r2SCAN+U run on rhombohedral CsCeIn2Cl6 (R3, no. 146) finished: atomic volume = 37 A^3/atom
r2SCAN+D3(BJ) run on monoclinic TaNbO2Br4I2 (Cm, no. 8), uniaxial strain ε = -0.8% along [001] finished: atomic volume = 28 A^3/atom
r2SCAN run on tetragonal Ta4Rh13Pt3 (P4/mmm, no. 123) finished: atomic volume = 15 A^3/atom
r2SCAN+D3(BJ) run on monoclinic ZrMoS4 (Pm, no. 6) finished: atomic volume = 20 A^3/atom
r2SCAN+U run on rhombohedral Ba2La2NiW2O12 (R-3m, no. 166) finished: atomic volume = 13 A^3/atom
LDA run on tetragonal Zn4IrCu (I4/mmm, no. 139) finished: atomic volume = 16 A^3/atom
r2SCAN run on monoclinic NaPdF3 (P21/m, no. 11) finished: atomic volume = 14 A^3/atom
r2SCAN run on rhombohedral Sc3Zn7Al2 (R-3m, no. 166) finished: atomic volume = 16 A^3/atom
r2SCAN+rVV10 run on monoclinic La4SnBi2Se (P2/m, no. 10) finished: atomic volume = 34 A^3/atom
r2SCAN run on tetragonal Rb5CdF8 (I-4, no. 82) finished: atomic volume = 18 A^3/atom
r2SCAN run on Sr6AsP2At3 (C2/m), +1% uniaxial strain along [100] finished: atomic volume = 37 A^3/atom
WC run on orthorhombic Pt5Ag (Cmmm, no. 65) finished: atomic volume = 15 A^3/atom
r2SCAN+rVV10 run on PtSnS3 (Pnma) finished: atomic volume = 21 A^3/atom
r2SCAN run on hexagonal Sc6AlSb2 (P-62m, no. 189) finished: atomic volume = 23 A^3/atom
HISS run on hcp zirconium finished: atomic volume = 24 A^3/atom; vs lab value: volume = 23.28 Å³/atom (diffraction)
r2SCAN run on tetragonal La2AgCuO2Se2 (P-4m2, no. 115) finished: atomic volume = 19 A^3/atom